Simulation summary

tetragonal ZnBeSe₂ [I-42d], zinc-site vacancy (V_Zn) by r²SCAN with HSE06 band edges -> zero-phonon transition energy for electron capture by the q = -1 defect 2.35 eV, Franck–Condon shift for electron capture at charge -1 0.36 eV, mean phonon energy ħω for electron capture at q = -1 43 meV, lower bound to the Huang-Rhys S factor for electron capture at a centre in charge state -1 8.4, classical activation energy for non-radiative electron capture by a centre of charge -1 2.71 eV, emission peak energy for radiative electron capture in charge state -1 1.98 eV
C16H13NO3 [P-1] by r²SCAN+rVV10 shifted to the HSE06 gap -> long-wavelength refractive index 1.95, electronic contribution to the dielectric constant 3.80, n at 589 nm 2.10, birefringence Δn at long wavelengths 0.773, optical anisotropy Δn (589 nm) 0.996, E_onset (direct absorption, α = 1/μm) 2.62 eV
trigonal In₅AlP₄As₂ [P3m1], biaxial ε∥ = +2.4%, (0001) plane by HSE06 -> cell volume per atom 26.6 Å3/atom
orthorhombic Ta₃W₃Ti₂ [Immm], under 12 GPa by HSE06 -> computed Eg 0.00 eV
Y4Ga5Si2 [P2/m] by r2SCAN -> electric field gradient Vzz at Si -1.84 ×10²¹ V/m², EFG asymmetry parameter η at the Si site 0.41
monoclinic Hf₂IrGa [P2₁/m] by r2SCAN -> orbital-resolved DOS at EF for Hf 5d (eV⁻¹ per Hf atom) 0.47, orbital-resolved DOS at EF for Ir 5d (eV⁻¹ per Ir atom) 0.19, orbital-resolved DOS at EF for Ga 4s (eV⁻¹ per Ga atom) 0.012, orbital-resolved DOS at EF for Ga 4p (eV⁻¹ per Ga atom) 0.17
triclinic BaV₃(BO₃)₄ [P1] by r²SCAN+U -> minimum B–O interatomic distance 1.33 angstrom, minimum V–O interatomic distance 1.82 angstrom, minimum Ba–O interatomic distance 2.57 angstrom
triclinic ZnTaO₃F [P-1], oxygen-site vacancy (V_O), lattice site 2i, frac. coords [0.24, 0.31, 0.5] by HSE06 (remark: further charges may be stable) -> (0/2+) charge transition level above the VBM 4.17 eV, (0/2+) charge transition level below the CBM 1.81 eV, (1-/0) charge transition level above the VBM 4.83 eV, (1-/0) charge transition level below the CBM 1.15 eV
Zn4B6O12Se [I-43m] by HSE06 -> computed Eg^dir 6.20 eV, computed Eg (with SOC) 6.15 eV [observed: band gap 4.42 eV (optical)]
C6H8AgN3O2 [P21] by r²SCAN+rVV10 -> single-crystal elastic constant C46 0.1 GPa
trigonal Ti₃NbGa₂N₂ [P3m1] by r2SCAN -> 4p orbital population per Ga atom (occupied states) 2.2, occupied Ga 4p band center relative to the Fermi level -3.15 eV, 2p orbital population per N atom (occupied states) 4.1, occupied N 2p band center relative to the Fermi level -5.92 eV
tetragonal CaCoC [P4/nmm] by PET-OMat-S (machine-learned potential) -> Voigt–Reuss–Hill shear modulus 49.31 GPa, Young's modulus E in the Hill approximation 119.6 GPa, single-crystal elastic constant C11 223.8 GPa, single-crystal elastic constant C12 74.38 GPa, single-crystal elastic constant C13 23.04 GPa, single-crystal elastic constant C33 65.96 GPa